Calculated properties

## RbKC2 (P-1)
HSEsol results
calculated VBM–CBM gap: 4.71 eV

## Mo2TaVC2 (Cm, no. 8)
HSE06 results
calculated VBM–CBM gap: 0.00 eV

## Al5P4As (I-4m2), -1.2% uniaxial strain along [100]
ωB97X results
remark: doubtful: the k-mesh, or the interpolation on it, may be too coarse
calculated VBM–CBM gap: 7.53 eV

## Re4S4TeSe3 (R3m, no. 160)
HISS results
calculated VBM–CBM gap: 0.73 eV

## TlIn3H4O4 (P1, no. 1)
rVV10 results
remark: doubtful: the gap is so narrow that the bands may be crossed or inverted
calculated VBM–CBM gap: 0.14 eV

## CuCrHfSe4 (Imma)
HSE06 results
calculated VBM–CBM gap: 0.73 eV

## Pr2GeI2 (P-3m1)
r2SCAN+rVV10 results
remark: 4f levels left out
calculated VBM–CBM gap: 0.26 eV

## CoNi2, (001) thin film, about 10 Å thick, with Pt for the outermost Ni
HSE03 results
calculated VBM–CBM gap: 0.00 eV

## Ga4TeSe3 (Cm, no. 8), +1.6% uniaxial strain along [010]
HSE06+D3(BJ) results
calculated VBM–CBM gap: 1.42 eV

## BaAg2Ga3 (P6/mmm)
HSE06 results
calculated VBM–CBM gap: 0.00 eV

## K2Ag2PuTe4 (C2/m, no. 12)
HSE06 results
remark: HSE06 closes the semilocal gap, though in our runs on magnetic salts it nearly always widened so narrow a gap, so its electrons may have settled in another state
calculated VBM–CBM gap: 0.00 eV

## BiAsTeSe2 (R3m, no. 160)
HSEsol results
calculated VBM–CBM gap: 0.78 eV

## Cs2SnSb2 (Ibam, no. 72)
HSE06 results
calculated VBM–CBM gap: 1.21 eV

## Ba3SrGa3Al3O12Te (R3)
HSE06 results
calculated VBM–CBM gap: 3.29 eV

## KNaZnTe2 (C2/c, no. 15)
HSE06 results
calculated VBM–CBM gap: 2.67 eV

## Ag2NpSe3 (P31m, no. 157)
HSE06 results
calculated VBM–CBM gap: 1.69 eV

## CuAu2Ga2 (Cmc21)
r²SCAN results
calculated VBM–CBM gap: 0.00 eV

## La3Zn2Ga (P4/mmm, no. 123), +0.75% biaxial strain in the (100) plane
HSE06 results
calculated VBM–CBM gap: 0.00 eV

## orthorhombic lithium magnesium nitride
LDA results
calculated VBM–CBM gap: 2.36 eV
experimental value: LiMgN (alloy, Fm-3m): band gap 3.3 eV

## C18H17NO3S (P-1, no. 2)
r2SCAN+rVV10 results
calculated VBM–CBM gap: 2.25 eV

## Na2SnTeS4 (I-4, no. 82)
r2SCAN+rVV10 results
calculated VBM–CBM gap: 2.00 eV

## RbMnH3 (P63/mmc, no. 194)
HSE06 results
calculated VBM–CBM gap: 2.36 eV

## LaCuZnGe2 (I-4m2, no. 119), on the lattice of SrCuZnGe2
PBEsol results
calculated VBM–CBM gap: 0.00 eV

## Cs2MnNp2Se6 (C2/m, no. 12)
r2SCAN+rVV10 results
calculated VBM–CBM gap: 0.87 eV

## Fe2In (P-3m1)
HSE06 results
calculated VBM–CBM gap: 0.00 eV

## Ca2SiS4 (P21/m)
HSE06 results
calculated VBM–CBM gap: 3.54 eV

## Ir2Sn2SeS (Pc, no. 7), -1.2% biaxial strain in the (010) plane
LDA results
calculated VBM–CBM gap: 0.60 eV

## La2WO6 (Ccce, no. 68)
DD-r2SCANH with spin-orbit coupling results
calculated VBM–CBM gap: 5.50 eV

## Co2Rh4Ir3 (C2/m, no. 12)
r²SCAN results
calculated VBM–CBM gap: 0.00 eV

## Al3NP2 (P3m1, no. 156)
B3LYP results
calculated VBM–CBM gap: 1.55 eV

## GaAl5As6 (Pmm2), at 1 GPa
PBEsol results
calculated VBM–CBM gap: 1.29 eV

## YPdAu4 (F-43m, no. 216)
HISS results
calculated VBM–CBM gap: 0.00 eV